Simulation summary

At the HSEsol level, tetragonal GeO2 shows a calculated E_g of 3.76 eV. In experiments on it, the band gap is 4.68 eV (rutile, 10 K, optical absorption).
At the r2SCAN level, CaHfO3 (P4/mbm) shows a calculated E_g of 4.18 eV.
According to HSE06, Na2LiP3O9·4H2O (P-1) has a calculated E_g of 7.11 eV.
According to HSE06, a random alloy of Zn0.125Mg0.875Al2O4 (Fd-3m) has a calculated E_g of 6.94 eV.
At the HSE06 level, O5 Sr1 U1 Zn1 (C2/c) shows a calculated E_g of 3.70 eV.
According to PBEsol, Ba1 Mn1 O1 S1 (P21/m) ((010) in-plane biaxial strain of +2%, no out-of-plane cell relaxation) (remark: doubtful: it relaxed to a cell whose proportions differ from the given one's by over 8%) has a calculated E_g of 1.02 eV.
At the r2SCAN level, O4 Ta1 Y1 (Cmc21) (cell parameters taken from LaTaO4) shows a calculated E_g of 3.92 eV. When unstrained O4 Ta1 Y1 (phase not stated) is measured, the optical gap is 5.2 eV (luminescence excitation spectrum).
At the HSE06 level, Ge1 O6 Ra1 Te1 (P-6c2) shows a calculated E_g of 4.68 eV.
At the LDA level, Co1 Ir1 Mo1 W1 (Pmmm) (biaxially strained by +1.2% in the (001) plane) shows a calculated E_g of 0.00 eV.
According to HSE06, Mn2Ge (P63/mmc) has a calculated E_g of 0.00 eV.
At the HSE06 level, Ba2 H2 Se1 (I4/mmm) shows a calculated E_g of 2.98 eV.
According to DD-PBE0, Cl2 I2 Pb1 Sn1 (P-1) has a calculated E_g of 3.31 eV.